{"formula": "CuNi3O4", "sg": "I4/mmm, tetragonal", "xc": "r²SCAN+U", "volume [Å³ per atom]": 9.2}
{"formula": "LaCdO2I", "sg": "Cmc21, orthorhombic", "xc": "vdW-DF3-opt2", "density [g/cm³]": 5.61}
{"formula": "CaIrCd2", "sg": "Cmcm, orthorhombic", "xc": "r2SCAN", "formation energy [eV per atom]": -0.28}
{"formula": "Ag2YBiS4", "sg": "R-3m, rhombohedral", "xc": "PBE", "net magnetic moment [μB per atom]": 0.00}
{"formula": "BaSnB2Se6", "sg": "R-3, rhombohedral", "xc": "HSE06", "calculated least direct gap [eV]": 1.44}
{"formula": "InBiPCl", "sg": "R3m, rhombohedral", "case": "freestanding sheet, 1-layer", "xc": "LDA", "remark": "doubtful: it includes the strain energy of another functional's geometry", "formation energy [eV per atom]": -0.30}
{"formula": "NaLi3Pt2Bi2", "sg": "I-42d, tetragonal", "xc": "r2SCAN", "volume [Å³ per atom]": 18.1}
{"formula": "Gd2Cu2InH2", "sg": "P4/mbm, tetragonal", "xc": "r2SCAN", "calculated band gap [eV]": 0.00}
{"formula": "AlB4O6N", "sg": "P63mc, hexagonal", "xc": "r2SCAN", "net magnetic moment [μB per atom]": 0.00}
{"formula": "sulvanite-type Cu3TaSe4", "case": "[111] axis strained uniaxially by +2.4%", "xc": "PBE0", "calculated smallest direct gap [eV]": 3.714}
{"formula": "ScAuGe", "sg": "P63mc, hexagonal", "xc": "AM05", "volume [Å³ per atom]": 18.2, "observed": "volume = 18.34 Å³/atom (diffraction)"}
{"formula": "CeCu3Al6", "sg": "Amm2, orthorhombic", "xc": "PBE", "density [g/cm³]": 4.78, "energy above competing phases [meV/atom]": 88, "cohesive energy [eV/atom]": 3.80, "states at Fermi level [per eV per atom]": 0.79}
{"formula": "ZnO", "case": "under biaxial strain of +1.2% in the (0001) plane", "xc": "PET-MAD-S 1.6 (machine-learned potential)", "volume [Å³ per atom]": 11.9, "observed": "unstrained ZnO (P63mc): volume = 11.90 Å³/atom (293 K, diffraction)"}
{"formula": "Li5MgSe", "sg": "P4/mmm, tetragonal", "xc": "r2SCAN", "formation energy [eV per atom]": -0.54}
{"formula": "Ca2RhH6", "sg": "P-3m1", "xc": "r2SCAN", "calculated band gap [eV]": 0.00}
{"formula": "CsAgO2", "sg": "Cmcm", "xc": "PBEsol", "strongest Raman line above 50 cm⁻¹ [cm⁻¹]": 529, "scattering efficiency of the strongest Raman line above 50 cm⁻¹ [10⁻⁹ per cm and steradian]": 875.8, "scattering efficiency of all the Raman lines above 50 cm⁻¹, longitudinal ones aside [10⁻⁹ per cm and steradian]": 2317.5, "share of the strongest Raman line in the spectrum's area [%]": 38, "highest vibration at Γ, without the longitudinal shift [cm⁻¹]": 584}